| Formula | Space group | Method | Vibrational free energy at 300 K by SCPH in a potential corrected to r2SCAN [meV per atom] | Volume at 300 K by SCPH in a potential corrected to r2SCAN [Å³ per atom] | Anharmonicity σ at 300 K by SCPH in a potential corrected to r2SCAN | observed |
|---|---|---|---|---|---|---|
| Sr3(BO3)2 | R-3c, No. 167 | self-consistent phonons (a learned potential corrected by r2SCAN, on DFT's structure as the potential relaxed it when warm) | 53.7 | 13.72 | 0.231 | volume 13.48 Å³/atom (diffraction) |